Calculated properties

At the r2SCAN+rVV10 level, K3InSe3 (C2/m) shows an average electron effective mass of 0.31 m_0.
According to r2SCAN with HSE06 band edges, N on Se's site in Hf2N2Se (P63/mmc) (in the growth that favours it most) has a defect formation energy at mid-gap of 2.29 eV.
At the r2SCAN with HSE06 band edges level, a Mn dopant on a Sn site in SnAlSbO6 (P-31c, trigonal) (in the growth environment that most promotes this defect) (remark: further charges may be stable) shows a formation energy (charge -1, Fermi level at VBM) of 3.88 eV and a formation energy (charge -2, Fermi level at VBM) of 7.40 eV.
At the r2SCAN+rVV10 level, BiNiBa2N (P4/mmm, tetragonal) shows a ħω_p (intraband, unscreened) of 3.95 eV, a minimum unscreened ħω_p over polarizations of 0.82 eV, a lowest plasmon energy of 9.36 eV, an interband absorption edge of 0.99 eV, a percentage of solar radiation absorbed by an opaque slab of 55 % and a fraction of daylight transmitted by a 10-nm-thick film of 49 %.
According to DFT-r2SCAN, ordered Ba0.5Sr0.5HfO3 (I-42m, tetragonal) (remark: has imaginary modes; without LO-TO splitting) has a highest Γ-point phonon frequency of 818 1/cm.
According to DFT-r2SCAN, RhNb2Hf2 (I4/mmm, tetragonal) has a density of states at the Fermi level with spin-orbit coupling of 0.95 per eV per atom and a cohesive energy with SOC of 6.41 eV atom⁻¹.
According to DFT-r2SCAN, LaNi2Al3 (Cmcm) (remark: metallic, and in good metals electrons carry most of the heat) has an electronic heat conductivity λ_e at 300 K by the Wiedemann–Franz–Lorenz law of 32 W/m-K, a B/G of 1.72, a v_l of 5.81 km s⁻¹, a shear sound velocity of 3.33 km s⁻¹, an average sound velocity of 3.70 km s⁻¹, a Debye temperature (Θ_D) of 429 K and a lower limit of lattice thermal conductivity of 1.1 W/m-K.
At the r2SCAN+rVV10 level, CoY2C (Immm, orthorhombic) shows a ratio of absorption cross-section to particle volume for a small sphere suspended in water at wavelengths of 400 to 700 nm of 23 μm²/μm³ and a ratio of absorption cross-section to particle volume for a small sphere suspended in water at wavelengths of 700 to 1350 nm of 5.9 μm²/μm³.
At the r2SCAN+rVV10 level, PrHAt2 (R3m, rhombohedral) shows a closest Pr–H contact distance of 2.42 Å and a closest Pr–At contact distance of 3.32 Å.
At the HSE12s level, Bi2Ba2O2Te3 (C2/m, monoclinic) shows a theoretical band-gap energy of 1.63 eV.
According to SevenNet-0 (machine-learned potential), ScNi2Ga7 (I4/mmm) has a formation enthalpy of -0.42 eV atom⁻¹.
Experiment gives MgSO4 (Cmcm) a formation enthalpy of -1284.9 kJ/mol (298 K). According to RPA@r2SCAN, MgSO4 (anhydrous magnesium sulfate) (I-4, tetragonal) has a formation enthalpy of -2.07 eV atom⁻¹.
At the r2SCAN+SOC level, SmTe2 (samarium ditelluride) (P4/nmm, tetragonal) (remark: The undoped crystal's own electrons and holes change the coefficient by 10 μV/K or more up to 10²⁰ per cm³ at 300 K, up to 10²¹ at 600 K and up to 10²¹ at 900 K, and the second set's often at heavier doping and lower temperature too. Those values hang on the overlap, and on giving electrons and holes the same relaxation time. r2SCAN can close a real gap) shows a σ_aa/τ at zero doping and T = 300 K of 650 ×10¹⁸ per Ω m s, a σ_aa/τ at zero doping and T = 600 K of 650 ×10¹⁸ per Ω m s, a σ_aa/τ at zero doping and T = 900 K of 650 ×10¹⁸ per Ω m s, an intrinsic c-axis conductivity normalised by the relaxation time τ at 300 K of 4.9 ×10¹⁸ per Ω m s, an intrinsic c-axis conductivity normalised by the relaxation time τ at 600 K of 5.0 ×10¹⁸ per Ω m s and an intrinsic c-axis conductivity normalised by the relaxation time τ at 900 K of 5.2 ×10¹⁸ per Ω m s.
According to r2SCAN+rVV10, cubic CsF(100) grown on SiO2(101) [P41212], lattice match 3 has a shortest nearest-neighbor distance across the interface of 1.60 Å and an interface dipole of -3.48 eV.
At the DFT-HSE06 level, ordered Cs0.5K0.5SnBi (P3m1, trigonal) shows a theoretical band-gap energy of 0.18 eV.
At the DFT-HSE06 level, Mn3V2Si3O12 (P-1) shows a theoretical band-gap energy of 2.99 eV.
At the r2SCAN+rVV10 level, GaHF4 (P21/c, monoclinic) shows a theoretical minimum direct energy gap of 6.86 eV.
According to DFT-r2SCAN, OsGd2NaO6 (P21/c, monoclinic) has a magnetization M of 0.00 Bohr magnetons per atom.
According to r2SCAN+rVV10, a-Si0.95B0.05O0.625N0.9 (remark: a learned potential made the glass) has a harmonic vibrational heat capacity per unit mass at 500 K of 0.969 J/(g K) and a harmonic vibrational heat capacity per unit mass at 600 K of 1.04 J/(g K).
According to r2SCAN+rVV10, Ca2Ba2SbAsO (I4mm, tetragonal) (remark: without LO-TO splitting) has a highest Γ-point phonon frequency of 302 1/cm.
According to PET-OMat-S (machine-learned potential), NiAgP (F-43m, cubic) has a lowest optical phonon frequency at Γ (imaginary shown as negative) of 138.1 1/cm.
At the DFT-r2SCAN level, ZrHf3CN3 (Pm-3m, cubic) shows an imaginary dielectric function ε_2 (interband only) at 3 eV of 1.8 and an imaginary dielectric function ε_2 (interband only) at 5 eV of 5.0.
According to r2SCAN+SOC, Ba3TeO4Br2 (Amm2, orthorhombic) has a spin splitting ΔE_VB of 12 meV, an energy separation of the spin-split conduction bands of 60 meV and a SOC-induced spin-splitting parameter α (conduction band) of 0.24 eV Å.
Measurements on BaPd(IO3)4 (P1) find a volume of 16.60 Å³/atom (293 K, diffraction). According to MS2, BaPd(IO3)4 (P1) has a cell volume per atom of 16.7 Å^3/atom.